First-principles data

Compound & Space group & Theory & Remark & Result & observed \\
\hline
LiTiB & Cmcm, #63 & RPA@r2SCAN & - & energy of formation -0.33 eV/atom & - \\
Al2MgSe2S2 & R-3m, #166 & r2SCAN+rVV10 & - & energy above hull 2 meV/atom; cohesive energy 4.26 eV/atom; density 3.18 g/cm³ & - \\
Sb5O7I & P-62c, #190 & r2SCAN + spin-orbit coupling & - & valence spin splitting 0.00 meV; conduction spin splitting 0.00 meV; conduction spin splitting coefficient α 0.11 eV Å & - \\
NiOF3 & P-1, #2 & hybrid DFT (HSE06) & - & sizes of the largest moments within atomic spheres (Ni) 1.68 μB; sizes of the largest moments within atomic spheres (O) 0.42 μB; sizes of the largest moments within atomic spheres (F) 0.22 μB & - \\
InY4S2 & Cmcm, #63 & r2SCAN+rVV10 & - & mean Bader basin volume (Y) 18.4 Å³; mean Bader basin volume (In) 43.7 Å³; mean Bader basin volume (S) 27.3 Å³ & - \\
RhTl2NaF6 & Fm-3m, #225 & DFT (r2SCAN) & - & volume 15.3 Å³/atom & volume 15.49 Å³/atom (diffraction) \\
TiMn2Ge & Fm-3m, #225 & r2SCAN+rVV10 & - & bulk modulus 100 GPa & - \\
Hf2Nb2C3 & C2/m & DFT (r2SCAN) & metallic, and in good metals electrons carry most of the heat & electronic thermal conductivity by Wiedemann Franz at 300 K 35 W/(m K); bulk over shear modulus 1.49; longitudinal sound speed 6.35 km/s; transverse sound speed 3.78 km/s; mean sound speed 4.18 km/s; Debye temperature 524 K; minimum lattice thermal conductivity 1.4 W/(m K) & - \\
In2Au4AgBa & R-3m, #166 & DFT (r2SCAN) & - & theoretical band gap with spin-orbit coupling 0.00 eV & - \\
ReCs2F7 & C2/c, #15 & hybrid DFT (HSE06) & - & theoretical least direct gap 4.44 eV & - \\
NiCuF4 & Pc, #7 & r2SCAN+U & - & elastic constant (C46) 8.7 GPa & - \\
Ca10P6O24Se & P-3, #147 & DFT (r2SCAN) & - & nearest neighbours (P–O) 1.54 Å; nearest neighbours (Ca–O) 2.33 Å; nearest neighbours (Ca–Se) 2.98 Å & - \\